## CsRbSbF₅ (Amm2)
PET-MAD-S 1.6 (machine-learned potential) results
mean atomic volume: 20.1 Å³/atom

## Pt₂GaGe (P2₁/m)
DFT (r2SCAN) results
average Bader volume per Pt atom: 19.7 Å3
average Bader volume per Ga atom: 12.0 Å3
average Bader volume per Ge atom: 13.3 Å3

## CaIr₂Zn₄ (I4/mmm)
DFT (r2SCAN) results
interband imaginary permittivity ε″ at 0.5 eV: 112
interband imaginary permittivity ε″ at 0.75 eV: 52
interband imaginary permittivity ε″ at 1 eV: 34
interband imaginary permittivity ε″ at 1.25 eV: 20
interband imaginary permittivity ε″ at 1.5 eV: 10
interband imaginary permittivity ε″ at 2 eV: 7.8

## Ca₂In₃Ge₂ (Cmmm)
DFT (r2SCAN) results
remark: metallic, and in good metals electrons carry most of the heat
Pugh's ductility index (B/G): 2.19
longitudinal wave velocity: 3.64 km/s
shear wave velocity: 1.94 km/s
average sound velocity: 2.17 km/s
Debye temperature: 220 K
amorphous limit of the lattice thermal conductivity: 0.49 W/(m K)

## CaMg₅S₆ (C2/m), evaluated at temperature T = 600 K
DFT (r2SCAN) results
κ_lat: 3.3 W/(m K)
lattice thermal conductivity κ_pure of isotopically pure material: 3.3 W/(m K)
lattice thermal conductivity at a grain size of 100 nm: 2.7 W/(m K)
lattice thermal diffusivity αL: 1.5 mm²/s
ρc_v: 2.18 MJ/(m³ K)
mode-heat-capacity-weighted average anharmonic linewidth as a percentage of frequency: 5.0

## Y2Pd2Si (C2/c)
DFT (r2SCAN) results
principal EFG component Vzz at the Si site: -1.16 ×10²¹ V/m²
silicon electric field gradient (EFG) asymmetry parameter: 0.97

## V₄GaSi (P4/mmm)
DFT (r2SCAN) results
formation energy from the elements: -0.36 eV per atom

## SrC3I (P21/m)
DFT (r2SCAN) results
magnetic moment per atom: 0.00 Bohr magnetons per atom

## BaGaIrO6 (P312)
DFT (r2SCAN) results
calculated smallest valence-to-conduction band separation at the same k-point: 0.43 eV

## AsOCl (C2)
r2SCAN+rVV10 results
E_above_hull: 0.0 meV/atom
E_coh: 3.54 eV per atom
ρ_calc: 3.27 g/cm^3

## Sc2ZrZn (P4/mmm)
DFT (r2SCAN) results
lowest zone-centre optic mode frequency (negative when imaginary): 123.9 cm^-1

## Sc₉Ga₃O₂ (P3̄m1)
DFT (r2SCAN) results
G: 58.6 GPa
E-modulus: 146 GPa
Poisson's ratio: 0.24
ρ_calc: 4.31 g/cm^3
bulk modulus: 94.1 GPa
universal elastic anisotropy index: 0.18

## TlCaLaBr₆ (P3̄1c)
r2SCAN+rVV10 results
mean atomic volume: 37.3 Å³/atom

## amorphous Al2SiO5, Ge on Al's site, mean over sites
hybrid DFT (HSE06) results
remark: this method missed its lab check; a learned potential made the glass; HSE06 spreads holes too much in silica; only 3 of 6 sites gave a value
E_vert(+1→0) referenced to the valence band maximum: 5.59 eV
vertical transition level (+1 → 0), depth below the conduction band minimum: 0.08 eV

## Zn3Al3Si2TaO14 (P321)
DFT (r2SCAN) results
calculated Eg: 3.99 eV

## Rb₂ZnF₆ (Fm3̄m)
DFT (r2SCAN) results
bulk modulus K: 21 GPa

## Ni2MnGa (I4/mmm), (213) surface
DFT (r2SCAN) results
electron work function: 4.38 eV

## SrAg₂Te₂ (Pnma)
r2SCAN+rVV10 results
principal EFG component Vzz at the Sr site: -2.84 ×10²¹ V/m²
strontium electric field gradient (EFG) asymmetry parameter: 0.59
absolute value of the nuclear quadrupole coupling constant of strontium: 20.9 MHz
highest Sr NQR frequency: 3.39 MHz

## Ba2Ag3Sn (Fmmm)
DFT (r2SCAN) results
Ba 5d PDOS at EF (states/eV/Ba atom): 0.46
Ag 4d PDOS at EF (states/eV/Ag atom): 0.040
Sn 5s PDOS at EF (states/eV/Sn atom): 0.040
Sn 5p PDOS at EF (states/eV/Sn atom): 1.07

## BiSiTe₃ (P3̄1m), iodine at the tellurium position (I_Te), growth conditions giving the lowest defect formation energy
r2SCAN+rVV10 with HSE06 band edges results
defect formation energy at the valence band maximum (q = +1): 0.56 eV
defect formation energy at the valence band maximum (q = -1): 2.49 eV

## Li₃BS₃ (Pnma), evaluated at temperature T = 300 K
DFT (r2SCAN) results
κ_lat: 3.0 W/(m K)
lattice thermal conductivity κ_pure of isotopically pure material: 3.0 W/(m K)
lattice thermal conductivity at a grain size of 100 nm: 2.2 W/(m K)
lattice thermal diffusivity αL: 1.6 mm²/s
ρc_v: 1.85 MJ/(m³ K)
mode-heat-capacity-weighted average anharmonic linewidth as a percentage of frequency: 3.0

## NaNpP2O7 (C2)
r2SCAN+U results
m(Np): 3.45 μ_B

## La4Bi3Te (I4/mmm)
RPBE results
DFT-RPBE adsorption energy E_ads of N: 0.07 eV

## Cs₂ZrCl₆ (P3̄m1), under uniaxial strain of +1.5% in the [11̄00] direction, other dimensions fixed
vdW-DF-cx results
ΔE vs. the undeformed cell: 0.344 meV/atom
σ_uniaxial (tensile > 0): 0.450 GPa

## ω-Nb (P6/mmm)
hybrid DFT (HSE06) results
mean atomic volume: 18.2 Å³/atom
measured: Nb (Im-3m): volume = 17.98 Å³/atom (diffraction)

## ZrPtZn (P-62m), on the lattice of ZrPtAl
SevenNet-0 (machine-learned potential) results
lowest zone-centre optic mode frequency (negative when imaginary): 15.74 cm^-1

## Ga₄Ir₅SiO₂₀ (Cmmm)
DFT (r2SCAN) results
magnetic moment per atom: 0.00 Bohr magnetons per atom

## P63/m LaBr3(10-10) on I4/mmm Cs2HgO2(101)
r2SCAN+rVV10 with HSE06 band edges results
ΔEv (LaBr₃ relative to Cs₂HgO₂): -0.88 eV
ΔEc (LaBr₃ relative to Cs₂HgO₂): 0.12 eV

## (110) VMnAl₂ surface (F4̄3m), 12.4 Å slab
DFT (r2SCAN) results
remark: doubtful
magnetic moment per atom: 0.18 Bohr magnetons per atom

## Mg₃Ni₂Rh (P3̄m1)
DFT (r2SCAN) results
elastic tensor component C11: 204 GPa
elastic tensor component C12: 66.8 GPa
elastic tensor component C13: 55.3 GPa
elastic tensor component C33: 218 GPa
elastic tensor component C44: 55.6 GPa
elastic tensor component C14: -16.8 GPa

## stannite Cu2ZnSiTe4 (I-42m), holes
HSE06 + spin-orbit coupling results
Seebeck coefficient at 900 K and a carrier concentration of 1e+18 cm⁻³: 500 uV/K
Seebeck coefficient at 900 K and a carrier concentration of 1e+19 cm⁻³: 394 uV/K
Seebeck coefficient at 900 K and a carrier concentration of 1e+20 cm⁻³: 212 uV/K
Seebeck coefficient at 900 K and a carrier concentration of 1e+21 cm⁻³: 90 uV/K

## Gd3CoNi (C2/m)
DFT (r2SCAN) results
absolute value of the nuclear quadrupole coupling constant of nickel: 12.7 MHz
highest Ni NQR frequency: 6.47 MHz